Simulation summary

r2SCAN predicts that K$_2$CsAsO$_4$ (I$\bar{4}$2m) has a lattice constant a of 6.396 Å, a lattice constant c of 7.874 Å, a density of 3.609 g/cm³ and a mean distance to the nearest neighbour of 2.126 Å.

r2SCAN0 gives La$_2$Ti$_2$O$_7$ (lanthanum titanium oxide) (P2$_1$) a lattice constant a of 7.746 Å, a lattice constant b of 5.533 Å, a lattice constant c of 13.007 Å and a cell angle β of 98.58 degrees. Experimentally, it has a = 7.81, b = 5.55, c = 13.02 Å (X-ray diffraction, on the paper's own axes).

r2SCAN predicts that Ti6Ga2P (P-62m) has a lattice constant a of 6.948 Å, a lattice constant c of 3.421 Å, a density of 5.312 g/cm³ and a mean distance to the nearest neighbour of 2.583 Å.

SCAN gives CsOH (Cmc2$_1$) a lattice constant a of 4.309 Å, a lattice constant b of 11.319 Å and a lattice constant c of 4.477 Å.